Laboratory data

[measured] EuMg2Sb2 (trigonal CaAl2Si2-type, P-3m1, 5 atoms per cell, 300 K, powder XRD): conventional cell volume = 146.9 Å³
[measured] PtSn (niggliite, P63/mmc, Z = 2): conventional cell volume = 79.71 Å³